Formula  Symmetry  System  experimental value  Method  Remark  Result
TlRhPaS3  Cmcm  -  -  r2SCAN  -  energy above the ground-state hull 0.0 meV per atom; cohesive energy per atom 5.01 eV atom⁻¹; density of states at the Fermi energy 0.16 per eV per atom; Sommerfeld parameter γ from the bare DOS at E$_{F}$ 2.22 mJ/(mol K²); mass per unit volume 7.58 g/cc; formation energy per atom including spin-orbit coupling -1.199 eV atom⁻¹
barium yttrium sulfide (BaYS$_{2}$)  R$\bar{3}$m, no. 166  -  -  r²SCAN+rVV10  -  energy above the ground-state hull 7 meV per atom; cohesive energy per atom 5.55 eV atom⁻¹; density of states at the Fermi energy 0.36 per eV per atom; Sommerfeld parameter γ from the bare DOS at E$_{F}$ 3.44 mJ/(mol K²); mass per unit volume 4.71 g/cc
(11$\bar{2}$0)-oriented SrCuO$_{6}$I surface  P312, no. 149  7.7 Å film  -  PBEsol+DMFT  -  electronic specific heat coefficient 29.286 mJ/(mol K²)
barium mercury fluoride (Ba$_{2}$HgF$_{8}$)  Immm, no. 71  -  -  r2SCAN  -  energy above the ground-state hull 7 meV per atom; cohesive energy per atom 3.82 eV atom⁻¹; density of states at the Fermi energy 0.56 per eV per atom; Sommerfeld parameter γ from the bare DOS at E$_{F}$ 14.5 mJ/(mol K²); mass per unit volume 6.22 g/cc; formation energy per atom including spin-orbit coupling -2.777 eV atom⁻¹
Ni5Li  P4/mmm  -  -  PBEsol+DMFT  -  electronic specific heat coefficient 107.82 mJ/(mol K²)
indium palladium bismuth antimonide (InPd$_{4}$BiSb$_{2}$)  Imm2, no. 44  -  -  PBEsol+DMFT  -  electronic specific heat coefficient 7.240 mJ/(mol K²)
CaPdAl6  P4/mmm  -  -  r2SCAN  -  energy above the ground-state hull 18 meV per atom; cohesive energy per atom 3.88 eV atom⁻¹; density of states at the Fermi energy 0.28 per eV per atom; Sommerfeld parameter γ from the bare DOS at E$_{F}$ 5.20 mJ/(mol K²); mass per unit volume 3.32 g/cc
Ba-Zn-Bi compound BaZn$_{2}$Bi$_{2}$  Pnma, no. 62  -  -  r²SCAN+rVV10  -  energy above the ground-state hull 17 meV per atom; cohesive energy per atom 2.63 eV atom⁻¹; density of states at the Fermi energy 0.02 per eV per atom; Sommerfeld parameter γ from the bare DOS at E$_{F}$ 0.25 mJ/(mol K²); mass per unit volume 7.83 g/cc; formation energy per atom including spin-orbit coupling -0.472 eV atom⁻¹
niobium vanadium indium carbide (Nb$_{4}$V$_{2}$In$_{3}$C$_{3}$)  C2/c, no. 15  -  -  r2SCAN  -  energy above the ground-state hull 23 meV per atom; cohesive energy per atom 5.90 eV atom⁻¹; density of states at the Fermi energy 0.51 per eV per atom; Sommerfeld parameter γ from the bare DOS at E$_{F}$ 14.4 mJ/(mol K²); mass per unit volume 7.87 g/cc
NaMg$_{3}$(CO$_{3}$)$_{4}$  R32, no. 155  -  -  r2SCAN  -  energy above the ground-state hull 36 meV per atom; cohesive energy per atom 5.55 eV atom⁻¹; density of states at the Fermi energy 0.33 per eV per atom; Sommerfeld parameter γ from the bare DOS at E$_{F}$ 15.8 mJ/(mol K²); mass per unit volume 2.73 g/cc
K-Eu-Pd compound KEuPd$_{4}$  F$\bar{4}$3m, no. 216  -  -  r2SCAN  -  energy above the ground-state hull 0.0 meV per atom; cohesive energy per atom 3.67 eV atom⁻¹; density of states at the Fermi energy 1.19 per eV per atom; Sommerfeld parameter γ from the bare DOS at E$_{F}$ 16.80 mJ/(mol K²); mass per unit volume 8.70 g/cc
scheelite-type CaMoO$_{4}$  I4$_{1}$/a, no. 88  -  standard entropy 122.6 J/(mol K) (single crystal, 298 K)  r²SCAN, harmonic  -  upper edge divided by lower edge of the lowest-frequency gap in the r2SCAN phonon spectrum (set to 1 without a gap) 1.74; r2SCAN ZPE 70.0 meV per atom; r²SCAN-calculated S$_{vib}$ at 298 K 120.6 J/(mol K)
scandium hafnium indium nitride (ScHfInN)  P$\bar{6}$m2, no. 187  -  -  r²SCAN, harmonic  -  upper edge divided by lower edge of the lowest-frequency gap in the r2SCAN phonon spectrum (set to 1 without a gap) 1.07; r2SCAN ZPE 45.9 meV per atom; r²SCAN-calculated S$_{vib}$ at 298 K 110.8 J/(mol K)
Mg-Pt-Al compound Mg$_{2}$PtAl$_{6}$  P$\bar{3}$m1, no. 164  -  -  r2SCAN  -  energy above the ground-state hull 99 meV per atom; cohesive energy per atom 3.67 eV atom⁻¹; density of states at the Fermi energy 0.32 per eV per atom; Sommerfeld parameter γ from the bare DOS at E$_{F}$ 6.84 mJ/(mol K²); mass per unit volume 4.22 g/cc; formation energy per atom including spin-orbit coupling -0.259 eV atom⁻¹
AgRhTeO6  P-31c  -  -  r2SCAN  -  vibrational entropy at 50 K 15.3 J/(mol K); vibrational entropy at 100 K 49.5 J/(mol K); vibrational entropy at 200 K 120.6 J/(mol K); vibrational entropy at 298 K 181.8 J/(mol K); vibrational entropy at 600 K 316.8 J/(mol K); vibrational entropy at 1000 K 426.6 J/(mol K)
Na3Mn3TaSe8  R-3m  -  -  r2SCAN  -  energy above the ground-state hull 22 meV per atom; cohesive energy per atom 3.74 eV atom⁻¹; density of states at the Fermi energy 0.32 per eV per atom; Sommerfeld parameter γ from the bare DOS at E$_{F}$ 11.2 mJ/(mol K²); mass per unit volume 5.03 g/cc; formation energy per atom including spin-orbit coupling -0.998 eV atom⁻¹
MgMnGa2  P4/mmm  -  -  r2SCAN  -  energy above the ground-state hull 66 meV per atom; cohesive energy per atom 2.80 eV atom⁻¹; density of states at the Fermi energy 0.32 per eV per atom; Sommerfeld parameter γ from the bare DOS at E$_{F}$ 3.00 mJ/(mol K²); mass per unit volume 5.60 g/cc
ScZr2NbO  P4/mmm  -  -  r2SCAN  -  energy above the ground-state hull 109 meV per atom; cohesive energy per atom 6.12 eV atom⁻¹; density of states at the Fermi energy 0.62 per eV per atom; Sommerfeld parameter γ from the bare DOS at E$_{F}$ 7.30 mJ/(mol K²); mass per unit volume 6.31 g/cc
amorphous Si69B31 oxynitride with 34% N  -  -  -  r²SCAN+rVV10  a learned potential made the glass; the cells have voids  vibrational entropy S$_{vib}$ at 300 K 1.46 k_B per atom; zero-point energy (ZPE) 115 meV per atom
CaSO$_{4}$  I4$_{1}$/amd, no. 141  -  CaSO4 (Cmcm): linear thermal expansion coefficient 12.3 10⁻⁶/K (295 K, high-temperature X-ray powder diffraction), heat capacity 99.7 J/(mol K) (298 K, anhydrous)  PET-OMAD-S (machine-learned potential)  -  lowest Γ-point phonon frequency excluding acoustic modes (imaginary reported as negative) 78.59 cm-1; average linear thermal expansion coefficient at 300 K 11.54 ×10⁻⁶ K⁻¹; CTE perpendicular to c at 300 K 12.16 ×10⁻⁶ K⁻¹; linear expansion coefficient α$_{∥c}$ at 300 K 10.30 ×10⁻⁶ K⁻¹; heat-capacity-weighted average of the mode Grüneisen parameters at 300 K 1.104; Cp (300 K) 101.22 J/(mol K)
BaPd3Sn2  P6/mmm  -  -  r2SCAN  -  energy above the ground-state hull 53 meV per atom; cohesive energy per atom 4.12 eV atom⁻¹; density of states at the Fermi energy 0.64 per eV per atom; Sommerfeld parameter γ from the bare DOS at E$_{F}$ 9.06 mJ/(mol K²); mass per unit volume 8.49 g/cc; formation energy per atom including spin-orbit coupling -0.642 eV atom⁻¹
manganese rhodium arsenide (MnRhAs$_{2}$)  P$\bar{3}$m1, no. 164  -  -  r2SCAN  -  energy above the ground-state hull 57 meV per atom; cohesive energy per atom 4.06 eV atom⁻¹; density of states at the Fermi energy 0.34 per eV per atom; Sommerfeld parameter γ from the bare DOS at E$_{F}$ 3.24 mJ/(mol K²); mass per unit volume 7.49 g/cc
zirconium niobium aluminum carbide (ZrNbAlC)  P6$_{3}$mc, no. 186  -  -  PBEsol+DMFT  -  electronic specific heat coefficient 2.772 mJ/(mol K²)
Y-Pd-Ag compound Y$_{3}$Pd$_{8}$Ag  R3m, no. 160  -  -  r2SCAN  -  energy above the ground-state hull 126 meV per atom; cohesive energy per atom 4.72 eV atom⁻¹; density of states at the Fermi energy 0.49 per eV per atom; Sommerfeld parameter γ from the bare DOS at E$_{F}$ 13.9 mJ/(mol K²); mass per unit volume 9.34 g/cc